Simulation summary

When rhodium monotelluride [#194] is calculated with RPBE, the volume is 21 Å³ per atom. Measurements on it find a volume of 19.51 Å³/atom (diffraction).
When Ta3Ru2Ga [P4/mmm] is calculated with MACE-MPA-0 (machine-learned potential), the min. optical phonon freq. at Γ (imag. as negative) is 61.50 cm^-1.